Simulation summary

compound & symmetry & system & functional & ΔG$_{pbx}$ (pH 14, 1.23 V) [eV/atom] & proportion of atoms other than O and H forming aqueous or gaseous species at 1.23 V and pH 14 [%] & volume ratio of oxygen-containing solid products to the parent phase at pH 14 and 1.23 V \\
\hline
CoCs$_{2}$O$_{3}$ & C2/m, #12 & pH: 14 & a Pourbaix diagram (r²SCAN+U, with tabulated energies of ions and oxides) & 0.49 & 67 & 0.2 \\